Computed values

## BaScBi (I4/mmm)
r2SCAN+rVV10 results
N(EF) with SOC: 0.62 per eV per atom

## H3 Na1 S1 (No. 26)
r2SCAN+rVV10 results
smallest hydrogen–hydrogen separation d_min: 0.75 Å
dNN(H–S): 1.35 Å
dNN(Na–S): 2.84 Å

## MgCdCuInSe4 (Cm)
SG4 results
ΔEf: -0.58 eV atom⁻¹

## CeVO4 (I41/amd)
RPBE, Reuss's bound, as under hydrostatic pressure results
bulk modulus K: 75 GPa
experimental value: bulk modulus = 112 GPa (powder, high-pressure XRD)

## HfTe3 (P21/m)
r2SCAN+rVV10 results
average on-site force constant of Hf: 149 N/m
average on-site force constant of Te: 96 N/m

## karrooite (MgTi2O5), (010)-plane biaxial strain: +1.6%, cell clamped out of plane
HSE06 results
computed minimum direct band gap: 4.437 eV
experimental value: unstrained MgTi2O5 (Cmcm): band gap = 3.6 eV (298 K)

## C12H24N3O12Tb (R3)
r2SCAN+rVV10 results
electron DOS effective mass: 11 m0
conduction band effective density of states Nc at 300 K: 9.4e+20 cm^-3
energy of the next conduction band above the lowest one: 0.00 eV
hole effective mass: 18 m0
valence band DOS mass: 12 m0
effective density of states in the valence band at 300 K: 1.1e+21 cm^-3

## Br5 Sn2 Tl1 (No. 140), conduction electrons
r2SCAN + spin-orbit coupling results
S (300 K, doping 1e+18 cm⁻³): -495 μV K⁻¹
S (300 K, doping 1e+19 cm⁻³): -297 μV K⁻¹
S (300 K, doping 1e+20 cm⁻³): -108 μV K⁻¹
S (300 K, doping 1e+21 cm⁻³): -42 μV K⁻¹